{"formula": "BAlP2", "sg": "P3m1", "xc": "GGA-PBEsol", "remark": "without LO-TO splitting", "highest-frequency Γ mode without LO–TO splitting [1/cm]": 695}
{"formula": "cubic boron nitride (BN)", "sg": "No. 216", "xc": "GGA-PBEsol", "remark": "without LO-TO splitting", "highest-frequency Γ mode without LO–TO splitting [1/cm]": 1047, "experiment": "highest zone-centre phonon 1054 cm⁻¹"}
{"formula": "wurtzite aluminum nitride", "case": "at 20 GPa", "xc": "GGA-PBEsol", "remark": "without LO-TO splitting", "highest-frequency Γ mode without LO–TO splitting [1/cm]": 787, "experiment": "AlN (F-43m): highest zone-centre phonon 646 cm⁻¹ (film, infrared spectroscopic ellipsometry)"}
{"formula": "GeBi₂Te₄", "case": "free-standing 2D crystal", "xc": "GGA-PBEsol", "remark": "without LO-TO splitting", "highest-frequency Γ mode without LO–TO splitting [1/cm]": 181}
{"formula": "zinc-blende beryllium selenide", "sg": "No. 216", "case": "under uniaxial strain of +1.5% in the [111] direction", "xc": "GGA-PBEsol", "remark": "without LO-TO splitting", "highest-frequency Γ mode without LO–TO splitting [1/cm]": 506, "experiment": "BeSe (F-43m): highest zone-centre phonon 501 cm⁻¹ (film, Raman scattering)"}
{"formula": "trigonal Fe₂NCl", "sg": "No. 156", "xc": "PET-OMat-S (machine-learned potential)", "remark": "without LO-TO splitting", "highest-frequency Γ mode without LO–TO splitting [1/cm]": 598}
{"formula": "SrSi2", "sg": "P6/mmm", "xc": "r2SCAN+D3(BJ)-ATM", "remark": "without LO-TO splitting", "highest-frequency Γ mode without LO–TO splitting [1/cm]": 435}
{"formula": "tetragonal boron thiophosphate (BPS₄)", "sg": "No. 82", "xc": "GGA-PBEsol", "remark": "without LO-TO splitting", "highest-frequency Γ mode without LO–TO splitting [1/cm]": 673}